Crystal & Space group & Case & Method & Remark & Result & observed \\
\hline
HfZrS6 & Pm & at 300 K & r²SCAN+rVV10 & - & lattice thermal conductivity κ$_{L}$ 11 W m⁻¹ K⁻¹; isotopically pure lattice thermal conductivity 11 W m⁻¹ K⁻¹; lattice thermal conductivity κ$_{L}$ for 100 nm grains 6.1 W m⁻¹ K⁻¹; thermal diffusivity α (lattice only) 6.4 mm²/s; volumetric heat capacity at constant volume 1.77 MJ/(m³ K); heat-capacity-weighted mean anharmonic linewidth relative to frequency (%) 1.2 & - \\
AuCu3-type ScIn$_{3}$(110) slab & - & terminated by half a layer of In, with ScIn beneath & r²SCAN & - & scalar surface stress ½ Tr f (positive if tensile) 1.5 N/m & - \\
Zn$_{2}$(HPO$_{3}$)$_{2}$·5H$_{2}$O & P$\bar{1}$, #2 & - & r²SCAN & - & volume 9.9 Å³/atom & volume = 10.13 Å³/atom (diffraction) \\
SrLa$_{2}$S$_{2}$F$_{4}$(100) slab & I4/mmm, #139 & 4.0 Å thin film & r²SCAN+SOC & - & calculated E$_{g}$^dir 3.813 eV & - \\
monoclinic double perovskite Sr$_{2}$MnTeO$_{6}$ & - & - & HSE06 & - & max abs(m) in Mn atomic spheres 4.21 Bohr magnetons & - \\
Fe$_{11}$Si$_{5}$(110) slab & Pm$\bar{3}$m, #221 & Fe$_{6}$Si$_{2}$-terminated, with Fe$_{5}$Si$_{3}$ beneath and, on the other side, Fe$_{5}$Si$_{3}$-terminated, with Fe$_{6}$Si$_{2}$ beneath & r²SCAN & - & average surface energy of the two slab faces 1.93 J/m2; mean surface stress (f$_{xx}$ + f$_{yy}$)/2 (tension positive) 0.0 N/m & - \\
Pb$_{7}$Ge$_{9}$ & P3m1, #156 & lattice parameters set to Sn$_{7}$Ge$_{9}$ values & PBEsol & - & N(E) within ~0.4 eV of E$_{F}$ 0.266 states/eV per atom & - \\
Cu6TaNbSe8 & F-43m & N on Se's site, site 16e at 0.12 0.12 0.12, in the growth that favours it most & r²SCAN with HSE06 band edges & further charges may be stable & formation energy E$_{f}$ of the defect with charge -1 for a Fermi level at the top of the valence band 3.33 eV & - \\